Q: What does r2SCAN meta-GGA give for Ni$_{12}$ZnSn$_{3}$ (P4/mmm)?
A: The maximum ρλ over the transport axes is 25.1 ×10⁻¹⁶ Ω m² and the transport spin polarization is 23 %.

Q: What does r2SCAN meta-GGA give for BaFe2O4 (Cmc21)?
A: The Néel temperature is 909 K, the mean-field critical temperature is 1560 K and the asymptotic Curie temperature is -1490 K.
In the lab, BaFe2O4 (Cmc21) shows a Néel temperature of 900 K.

Q: What does r2SCAN meta-GGA give for La$_{3}$ZnO$_{6}$ (Cmc2$_{1}$)?
A: The net magnetic moment μ is 0.1 μ_B/atom.

Task: estimate the r2SCAN + spin-orbit coupling result for electrons in the conduction band of MgZnS$_{2}$ (Pmn2$_{1}$).
Answer: largest ratio of power factor to scattering time at 300 K 2.0 ×10¹⁰ W/(m K² s), largest ratio of power factor to scattering time at 600 K 5.5 ×10¹⁰ W/(m K² s) and largest ratio of power factor to scattering time at 900 K 12 ×10¹⁰ W/(m K² s)

Task: estimate the r2SCAN+rVV10 result for C$_{8}$H$_{8}$Cl$_{2}$CoN$_{4}$S$_{2}$ (C2/c).
Answer: m*$_{h}$ (3° off [101]) 14 m0

Task: estimate the r2SCAN with HSE06 band edges result for Ho on Ba's site in Ba4Ti3O10 (Fmm2) (site 8c at 0 0.07 0, in the growth that favours it most) (remark: further charges may be stable).
Answer: charge-state +1 formation energy (E$_{F}$ at the VB maximum) -2.61 eV

Task: estimate the MACE-MPA-0+D3(BJ) (machine-learned potential) result for CdBi2S4 (R-3m) (-1.5% uniaxial strain along [1-100]).
Answer: total energy per atom referenced to zero strain 1.130 meV per atom and uniaxial stress (+ tensile, − compressive) -0.993 GPa

Task: estimate the r2SCAN meta-GGA result for K$_{2}$SnO$_{3}$ (Pnma).
Answer: net magnetic moment μ 0.0 μ_B/atom

Task: estimate the HISS result for Ag$_{2}$Te$_{3}$(0 1 0) (Immm) (4.3 Å thick) (remark: doubtful).
Answer: E$_{vac}$ − E$_{F}$ 4.1 eV

Task: estimate the r2SCAN meta-GGA result for BaSc$_{2}$S$_{4}$ (Cmcm) (temperature: 600 K).
Answer: ω at 50% κ$_{ph}$ accumulation 56 cm-1 and ω at 90% κ$_{ph}$ accumulation 200 cm-1

Q: What does r2SCAN+rVV10 give for Cs2Sr2BiP (P4mm)?
A: The ΔE(VB1–VB2) is 0.00 eV.

Task: estimate the r2SCAN meta-GGA result for Ag$_{3}$Zn$_{12}$Al (P4/mmm).
Answer: hyperbolic bandwidth 0.00 eV and average interband ε₂ between 800 and 2500 nm 63

Q: What does r2SCAN+rVV10 give for SrCaAlGeO$_{6}$ (F$\bar{4}$3m)?
A: The unscreened plasma frequency along a is 2.47 eV, the intraband plasma frequency for b-axis polarisation is 2.47 eV, the c-axis plasma frequency is 2.47 eV and the largest plasma energy ħω_p along any direction is 2.47 eV.

Q: What does r2SCAN meta-GGA give for Cu$_{2}$MgSiSe$_{2}$S$_{2}$ (C2)?
A: The averaged Cu self-IFC is 63 N/m, the averaged Mg self-IFC is 94 N/m, the averaged Si self-IFC is 254 N/m, the averaged Se self-IFC is 149 N/m and the averaged S self-IFC is 165 N/m.

Task: estimate the r2SCAN meta-GGA result for CrRh$_{5}$Cu$_{2}$ (I4/mmm).
Answer: EFG tensor eigenvalue V$_{zz}$ for Cr -1.69 ×10²¹ V/m², Cr quadrupolar asymmetry parameter η$_{Q}$ 0.00, size of the Cr NMR quadrupolar coupling C$_{Q}$ 6.14 MHz, highest pure quadrupole resonance frequency of chromium 3.07 MHz, EFG tensor eigenvalue V$_{zz}$ for Cu 0.12 ×10²¹ V/m² and Cu quadrupolar asymmetry parameter η$_{Q}$ 0.00

Task: estimate the r2SCAN meta-GGA result for BaMg4Au2 (P42/mnm).
Answer: maximum ρλ over the transport axes 22.8 ×10⁻¹⁶ Ω m²

Q: What does r2SCAN meta-GGA give for Ni5Pt3O12 (R-3)?
A: The volume is 10 Å³/atom.

Task: estimate the r2SCAN meta-GGA result for ZnIn$_{3}$AsSe$_{4}$ (P1).
Answer: lowest zone-centre optic mode frequency (negative when imaginary) 61.81 cm-1

Task: estimate the r2SCAN + spin-orbit coupling result for C$_{8}$H$_{12}$BrNO$_{3}$ (P1).
Answer: spin-splitting energy ΔE (VB) 0.00 meV and spin splitting of the conduction band 0.00 meV

Q: What does r2SCAN meta-GGA give for Sr$_{3}$Al$_{4}$O$_{9}$ (P$\bar{1}$) (temperature: 600 K)?
A: The κ$_{ph}$ ∥ a is 1.6 W/m·K, the lattice thermal conductivity κ$_{l}$ in the b direction is 2.0 W/m·K and the c-axis phonon thermal conductivity k$_{ph}$ is 2.2 W/m·K.

Task: estimate the r2SCAN meta-GGA result for PbBi$_{2}$Ta$_{2}$O$_{9}$ (Cmcm).
Answer: minimum Ta–O interatomic distance 1.87 Å, minimum Bi–O interatomic distance 2.21 Å and minimum Pb–O interatomic distance 2.53 Å

Q: What does r2SCAN+U give for Rb$_{3}$NaMn$_{2}$O$_{8}$ (P$\bar{3}$m1)?
A: The E_above_hull is 14 meV per atom and the volumetric mass density is 3.64 g cm⁻³.

Task: estimate the RPA+ on HSE06's orbitals result for interstitial oxygen ($\mathrm{O_{i}}$) diffusion in 3C-SiC (neutral) (remark: r2SCAN's barrier changed by +0.33 eV from the smaller supercell to the larger, so it may not be converged in the cell's size; r2SCAN's value in the smaller cell, where this and the later corrections are taken, differs from the larger cell's by 0.26 eV; this method missed its lab check).
Answer: migration energy E$_{m}$ for 3D transport 2.92 eV

Q: What does r2SCAN+U give for AcCoSbO$_{6}$ (C2)?
A: The net magnetic moment μ is 0.0 μ_B/atom.

Task: estimate the HSE06 hybrid DFT result for electrons in the conduction band of TlTmS$_{2}$ (R$\bar{3}$m).
Answer: thermoelectric power at 900 K and a carrier density of 1e+18 cm⁻³ -701 μV K⁻¹, thermoelectric power at 900 K and a carrier density of 1e+19 cm⁻³ -503 μV K⁻¹, thermoelectric power at 900 K and a carrier density of 1e+20 cm⁻³ -306 μV K⁻¹ and thermoelectric power at 900 K and a carrier density of 1e+21 cm⁻³ -127 μV K⁻¹

Task: estimate the r2SCAN+rVV10 result for AlSb.
Answer: particle elongation (Gibbs–Wulff construction) 1, ECS flatness 1, weighted surface energy of the Wulff shape 0.782 J/m², E$_{f}$ of a 5 nm nanoparticle -0.055 eV atom⁻¹ and sphericity of the Wulff shape 0.93

Q: What does r2SCAN meta-GGA give for the (0 1 0) surface plane of K(H$_{2}$SO$_{4}$)(HSO$_{4}$) (P2$_{1}$/c) (top layer 2 O, then a half-occupied layer of K and S)?
A: The occupied surface-state energy referenced to the valence band top is 0.17 eV and the mean tensile surface stress (τ$_{11}$ + τ$_{22}$)/2 is 0.3 N/m.

Q: What does r2SCAN+rVV10 give for Pm-3m Ni3Si(110) on Ia-3 Lu2O3(110) (remark: this method failed a lab check: work of separation)?
A: The interface separation energy is 2.48 J/m².

Task: estimate the HSE06 + spin-orbit coupling result for electrons in the conduction band of C$_{3}$H$_{4}$KN$_{7}$O (P2$_{1}$) (remark: The electrons are so heavy that they may hop rather than move in bands, which the calculation assumes).
Answer: thermoelectric power at 600 K and a carrier density of 1e+18 cm⁻³ -759 μV K⁻¹, thermoelectric power at 600 K and a carrier density of 1e+19 cm⁻³ -561 μV K⁻¹, thermoelectric power at 600 K and a carrier density of 1e+20 cm⁻³ -364 μV K⁻¹ and thermoelectric power at 600 K and a carrier density of 1e+21 cm⁻³ -173 μV K⁻¹

Q: What does vdW-DF3-opt1 give for HfO$_{2}$ (P4$_{2}$/nmc)?
A: The volume is 11 Å³/atom.
Experiment gives HfO2 (P21/c) a volume of 11.53 Å³/atom (diffraction).

Q: What does B3LYP give for ferruccite (NaBF$_{4}$) (Cmcm)?
A: The volume is 12 Å³/atom.
When NaBF4 (Cmcm) is measured, the volume is 12.11 Å³/atom (diffraction).

Q: What does r2SCAN meta-GGA give for Sc$_{8}$Ni$_{3}$ (C2/m) (remark: metallic, and in good metals electrons carry most of the heat)?
A: The bulk modulus divided by modulus of rigidity is 2.45, the longitudinal wave velocity is 5.38 km/s, the transverse wave speed c$_{T}$ is 2.76 km/s, the Debye sound velocity v$_{D}$ is 3.09 km/s, the Debye temperature (Θ$_{D}$) is 342 K and the amorphous limit of the lattice thermal conductivity is 0.84 W/m·K.